Formula  Symmetry  System  Functional  Result  lab value
rhombohedral ZnIn2S4 (indium zinc sulfide)  R3m  -  HSE06+D3(BJ)  calculated direct band gap 1.112 eV  ZnIn2S4 (hexagonal, P63mc): band gap 2.4 eV (powder, UV-vis diffuse reflectance)
rhombohedral ordered In0.6Al0.4As  R3m  at 3 GPa  r²SCANh  calculated direct band gap 1.425 eV  -
monoclinic Al2S3 (aluminium sulphide)  C2/m  -  HSE06  calculated direct band gap 2.740 eV  Al2S3 (P61): band gap 4.1 eV
orthorhombic In2S2Te  Immm  on the lattice of Lu2S2Te  r2SCAN  calculated direct band gap 0.215 eV  -
monoclinic ordered TlAlSe1.5Te0.5  Pm  -  DSH  calculated direct band gap 1.369 eV  -
monoclinic ordered In2Se2.5S0.5  Cm  +2.4% uniaxial strain along [010]  HSE06+D3(BJ)  calculated direct band gap 1.057 eV; strain energy per atom 3.844 meV atom⁻¹; axial stress under uniaxial loading (tensile positive) 2.090 GPa  -
tetragonal ordered Cd0.4Zn0.6O  I-4m2  -  r²SCAN0  calculated direct band gap 2.532 eV  Cd0.4Zn0.6O (alloy, wurtzite, P63mc): optical gap 2.95 eV (direct, electrodeposited polycrystalline film, optical transmission)
rhombohedral Mg7S2Se3Te2  R3m  +1% biaxial strain in the (0001) plane  vdW-DF3-opt2  calculated direct band gap 1.380 eV  -
BiTaO4  Cm  -  SCAN  calculated direct band gap 3.746 eV  BiTaO4 (P-1): band gap 3.06 eV (powder, UV-vis diffuse reflectance)
trigonal elemental selenium  -  +4.5% shear strain between [11-20] and [0001]  HSE06+D3  calculated direct band gap 2.349 eV; harmonic average of the effective mass of holes over crystal directions 0.459 m0; median optical transition energy 4.973 eV; strain energy per atom 2.276 meV atom⁻¹; τ_shear 0.549 GPa  unstrained Se (P3221): smallest direct gap 1.95 eV (at an unstated temperature); unstrained Se (trigonal, P3121): hole mass 1.4 m_e (density-of-states)
trigonal ordered In0.25Ga0.375Al0.375P  P3m1  -  r²SCAN+rVV10  calculated direct band gap 1.425 eV  -
monoclinic ordered CsAcSe0.5S1.5  Pm  +1.6% uniaxial strain along [100], other dimensions held  DD-RSH-CAM  calculated direct band gap 4.287 eV  -